Pt$_{5}$Ir$_{2}$Rh$_{5}$ (C2/m) by DFT (r2SCAN) => average Bader volume of Rh 13.4 Å3, average Bader volume of Ir 15.0 Å3, average Bader volume of Pt 15.3 Å3
cubic GaAs, selenium-vacancy pair (Se$_{\mathrm{As}}$–V$_{\mathrm{As}}$) by hybrid DFT (HSE06) (remark: Se_As–v_As(-2) can rearrange into a lower defect; Se_As–v_As can rearrange into a lower defect; shallow levels aren't counted) => lowest stable q -2 e
hexagonal WC (P-6m2) by PET-OMat-S (machine-learned potential) => volume per atom 11 Å^3/atom [measured: volume = 10.32 Å³/atom (diffraction)]
TiCuNaSeS$_{2}$ (Cmcm) by DFT (r2SCAN) => S 3p electron count per atom (filled states) 4.8, sulfur 3p band centre (filled states only, Fermi level at zero) -3.75 eV
RbNaPaS3 (P21/m) by r2SCAN+rVV10 => main component V$_{zz}$ of the EFG tensor at Rb -6.28 ×10²¹ V/m², EFG asymmetry parameter η at the Rb site 0.19, modulus of the rubidium nuclear quadrupole coupling e²Qq/h 20.3 MHz, highest NQR transition frequency for Rb 10.2 MHz, main component V$_{zz}$ of the EFG tensor at Na 0.52 ×10²¹ V/m², EFG asymmetry parameter η at the Na site 0.57
Ni$_{2}$Pt$_{4}$VTa (C222) by MACE-MPA-0 (machine-learned potential) => volume per atom 14 Å^3/atom
VRh (Cmmm), (100) surface, ending in V over V and, on the other side, ending in 2 Rh over V by DFT (r2SCAN) => surface energy averaged over both terminations 2.54 J/m2, average of the principal surface stresses (mean of both faces, tension positive) 1.8 N/m
K$_{2}$AlI$_{6}$O$_{18}$ (R$\bar{3}$) by DFT (r2SCAN) => total spin magnetization with SOC 0.84 μB per formula unit
AlHf$_{4}$TiC$_{2}$ (P$\bar{6}$m2) by DFT (PBEsol) => C$_{33}$ 262.3 GPa, C$_{44}$ 91.42 GPa, ν$_{VRH}$ 0.220, polycrystalline longitudinal sound velocity 5.106 km s⁻¹, v$_{t}$ (polycrystal) 3.060 km s⁻¹, θ$_{D}$ from the mean sound velocity 397.5 K
CaF2 (Fm-3m), O on F's site next to O on F's site by DFT (r2SCAN) => energy of the lowest-lying structure found with net charge -2 and pair distance 3.85 Å, referenced to the closest pair -0.15 eV, energy of the lowest-lying structure found with net charge -2 and pair distance 4.71 Å, referenced to the closest pair -0.31 eV
PbW$_{3}$ (Pm$\bar{3}$n) by PET-OMAD-S (machine-learned potential) => volume per atom 17 Å^3/atom
Co$_{4}$TaTi$_{5}$ (P4/mmm) by DFT (r2SCAN) => average interband ε₂ between 800 and 2500 nm 32